Computed values

r²SCAN+rVV10 with HSE06 band edges gives the O vacancy in Pb₂O₃ (dilead trioxide) (R3̄) (equilibrated with the crystal's decomposition phases) (remark: further charges may be stable) a formation energy (E_F = E_g/2) of 1.69 eV.
r2SCAN gives BaRh₂Ga₅ (Immm) a mean atomic volume of 19.8 Å3/atom.
r²SCAN + SOC predicts that holes in Zn4Si2O7(OH)2·H2O (Imm2) has a thermoelectric power (TEP) at 300 K with doping of 1e+18 per cubic centimetre of 738 uV/K, a thermoelectric power (TEP) at 300 K with doping of 1e+19 per cubic centimetre of 539 uV/K, a thermoelectric power (TEP) at 300 K with doping of 1e+20 per cubic centimetre of 343 uV/K and a thermoelectric power (TEP) at 300 K with doping of 1e+21 per cubic centimetre of 157 uV/K.
r2SCAN gives Ni6Cu5Si (Cmmm) an absorption cross section per unit volume of a small sphere in water from 400 to 700 nm of 21 μm²/μm³ and an absorption cross section per unit volume of a small sphere in water from 700 to 1350 nm of 4.1 μm²/μm³.
r²SCAN + SOC predicts that C10H22Cl4N2Pt (P21/c) has a spin splitting of the valence band of 0.00 meV, a valence-band spin-splitting constant of 0.00 eV Å, a spin-splitting energy ΔE (CB) of 0.00 meV and a k-linear conduction-band spin-splitting coefficient of 0.00 eV Å.
r²SCAN with HSE06 band edges predicts that Se on P's site in NaP (P212121) (site 4a at 0.15 0.18 0.12) has a ZPL position for electron capture by a center of charge +1 of 0.86 eV, a structural relaxation energy after a defect of charge +1 captures an electron of 0.73 eV, a ⟨ħω⟩ (e⁻ capture, initial q = +1) of 20 meV, a S (Huang–Rhys, lower bound) for e⁻ capture at q = +1 of 36.0 and a classical barrier for electron capture by multiphonon emission at a center of charge +1 of 0.01 eV.
PET-OMat-S (machine-learned potential) predicts that ilmenite-type zinc metasilicate (under an applied pressure of 10 GPa) has a mean atomic volume of 8.9 Å3/atom. Measurements on ZnSiO3 (C2/c) at ambient pressure find a volume of 11.05 Å³/atom (diffraction).
r2SCAN gives BaSrPtAg (Amm2) an ε″ (interband, 0.5 eV) of 21, an ε″ (interband, 0.75 eV) of 15, an ε″ (interband, 1 eV) of 6.4, an ε″ (interband, 1.25 eV) of 9.6, an ε″ (interband, 1.5 eV) of 17 and an ε″ (interband, 2 eV) of 9.3.
r2SCAN gives LaAgSi₂ (P2₁/m) a La 5d partial density of states at the Fermi level per eV per La atom of 0.51, a La 4f partial density of states at the Fermi level per eV per La atom of 0.11, an Ag 4d partial density of states at the Fermi level per eV per Ag atom of 0.049 and a Si 3p partial density of states at the Fermi level per eV per Si atom of 0.20.
r2SCAN predicts that BaRu4As12 (Im-3) has a bare intraband plasma frequency ħω_p of 1.59 eV, a lowest-energy plasmon of 18.71 eV, a solar absorptance of an opaque sample of 57 %, a visible transmittance T_vis at a film thickness of 10 nm of 26 % and a mean imaginary part of the interband dielectric function from 800 to 2500 nm of 15.
r²SCAN+D3(BJ)-ATM predicts that Ca₄As₂ClI (R3̄m) has a minimum optical phonon frequency ω_min at the Γ point (imaginary modes negative) of 46.21 cm⁻¹, an average ε_∞ of 5.471, a n_avg (long-wavelength limit, mean over directions) of 2.339 and a Δn (n_e − n_o) of -0.165.
HSE06 predicts that Ruddlesden-Popper distrontium stannate (I4/mmm) (uniaxial strain ε = -2% along [110]) has a calculated minimum vertical band gap of 4.975 eV, a strain energy E_s of 2.952 meV atom⁻¹ and an axial stress under uniaxial loading (tensile positive) of -3.341 GPa. In the lab, unstrained Sr2SnO4 (Cmce) shows an optical gap of 4.6 eV (roughly, at an unstated temperature, by optical absorption).
r²SCAN+rVV10 predicts that Ag2HgGeTe4 (I-42m) has a V_zz at the Ag nucleus of -2.12 ×10²¹ V/m², an EFG asymmetry parameter η at the Ag site of 0.00, a V_zz at the Te nucleus of 44.6 ×10²¹ V/m² and an EFG asymmetry parameter η at the Te site of 0.66.
r²SCAN shifted to the HSE06 gap gives Cs₂ReClF₆ (C2/m) a calculated absorption onset relative to the band gap of 0.16 eV, a direct absorption onset at α = 10 μm⁻¹ of 6.25 eV, an α at 589 nm (direct transitions only) of 0.0052 per μm and a limiting efficiency of a 0.5-micrometre-thick solar cell based on the direct absorption spectrum of 7.9 %.
HSE06 gives MnGa₂S₄ (manganese gallium sulfide) (I4̄) ((001) in-plane biaxial strain of +3%, no out-of-plane cell relaxation) a calculated energy band gap of 3.09 eV. Experimentally, unstrained MnGa2S4 (I-4) has a band gap of 3.47 eV (single crystal, in the basal plane, spectroscopic ellipsometry).
GW (G0W0 from r²SCAN) gives GeSe₂ (germanium(IV) selenide) (Fdd2) a calculated E_g^dir of 2.96 eV, a quasiparticle weight at the valence band maximum of 0.75, a Z_CBM of 0.78, a calculated E_g (with SOC) of 2.89 eV and a calculated smallest direct gap including spin–orbit coupling (SOC) of 2.91 eV. Measurements on GeSe2 (P21/c) find a band gap of 2.5 eV (crystalline). Measurements on GeSe2 (amorphous) find an optical gap of 2.24 eV (298 K, approximate).
AM05 gives neutral Y on the Al site in YAlSn₂ (P4/mmm) (calculated in a cell of 32 atoms) a density of states within about 0.4 eV of the Fermi energy of 0.482 states/eV per atom.
r²SCAN+rVV10 gives δ-gallium monoselenide a ΔH_f of -0.68 eV per atom. As measured, GaSe (phase not stated) has a formation enthalpy of -38 kcal/mol (298 K).
HISS predicts that Föppl-structure dilithium peroxide ((112̄0) in-plane biaxial strain of +2%) has a calculated minimum vertical band gap of 5.481 eV. As measured, unstrained LiO (P63/mmc) has an optical gap of 3.0 eV (powder, 295 K, UV/Vis diffuse reflectance).
PBEsol gives FeCo₄Pt₆Rh (Pmm2) a ρ of 16.32 g/cm3, an average nearest-neighbor distance ⟨d_NN⟩ of 2.626 Å, a lattice constant a of 2.675 Å, a b of 5.337 Å, a cell length c of 11.16 Å and a mean bond length between the Rh site and its 12 nearest neighbours of 2.691 Å.
DD-RSH-CAM gives Nb on W's site in scheelite SrWO4 (I41/a) (remark: further charges may be stable) a trap level E_t − E_v (0/+1) of 2.62 eV, a trap depth E_c − E_t (0/+1) of 5.30 eV, a trap level E_t − E_v (-1/0) of 2.85 eV and a trap depth E_c − E_t (-1/0) of 5.07 eV.
r2SCAN predicts that Ni₂MnSe₄ (C2/m) has a nearest-neighbour bond length d(Ni–Se) of 2.40 Å and a nearest-neighbour bond length d(Mn–Se) of 2.56 Å.
r²SCAN + SOC gives C16H20CuN4O6 (P-1) a Cu orbital magnetic moment (spin quantization axis along [0.76 1 −0.32]) of 0.019 Bohr magnetons and a Cu orbital magnetic moment (spin quantization axis along [1 −0.28 −0.47]) of 0.023 Bohr magnetons.
r2SCAN gives SrCaInGa (F-43m) a Sr 4d partial density of states at the Fermi level per eV per Sr atom of 0.28, a Ca 3d partial density of states at the Fermi level per eV per Ca atom of 0.35, an In 5s partial density of states at the Fermi level per eV per In atom of 0.033, an In 5p partial density of states at the Fermi level per eV per In atom of 0.58, a Ga 4s partial density of states at the Fermi level per eV per Ga atom of 0.075 and a Ga 4p partial density of states at the Fermi level per eV per Ga atom of 0.48.
r2SCAN predicts that Y3Sc2Al3 (Immm) has an avg. Bader vol. (Y) of 18.4 Å3, an avg. Bader vol. (Sc) of 17.5 Å3 and an avg. Bader vol. (Al) of 31.8 Å3.
r2SCAN gives Sc₅Ni₄Cu (P4/mmm) an elastic constant C11 of 165 GPa, an elastic constant C12 of 87.7 GPa, an elastic constant C13 of 86.7 GPa, an elastic constant C33 of 159 GPa, an elastic constant C44 of 49.4 GPa and an elastic constant C66 of 49.7 GPa.
r2SCAN predicts that Mg₃RhGa₂ (Immm) (remark: metallic, and in good metals electrons carry most of the heat) has a Pugh ratio (K/G) of 2.63, a longitudinal wave speed c_L of 4.76 km s⁻¹, a transverse elastic wave velocity v_t of 2.39 km s⁻¹, an average sound velocity of 2.68 km s⁻¹, a Debye temperature θ_D of 305 K and a glass limit of κ_lat of 0.78 W/mK.
r2SCAN gives Ba₂Cu₃ZnF₁₄ (C2/c) a hydrostatic pressure coefficient of the energy gap of -16.4 meV/GPa, a calculated bandgap volume deformation potential α_V of 1.17 eV, a calculated direct-gap volume deformation potential a_V of 1.22 eV, a fractional change in magnetic moment per fractional change in volume of 0.03 and a bulk modulus of 71.6 GPa.
r2SCAN gives AgCu₃V₄O₁₂ (Im3̄) a DOS at the Fermi level of 0.25 per eV per atom.
r2SCAN predicts that α-anhydrous magnesium sulfate has an orientationally averaged static dielectric constant ε(0) of 6.5, an average polar optical phonon (POP) energy of 73 meV and a mean phonon frequency of 65 meV. As measured, MgSO4 (phase not stated) has a static permittivity of 8.2 (at 1.6 MHz).
r2SCAN predicts that Nb5MoGeSb (Pmm2) has a ΔH_f of -0.33 eV per atom.
r²SCAN+rVV10 with HSE06 band edges gives a Si atom occupying a N lattice site in hexagonal boron nitride a trap level E_t − E_v (-1/0) of 3.02 eV and a trap depth E_c − E_t (-1/0) of 2.50 eV.